Reported measurements

According to lab measurements, C3H5ON (P-1, Z = 4, diffraction) has a volume of the unit cell of 335 Å³.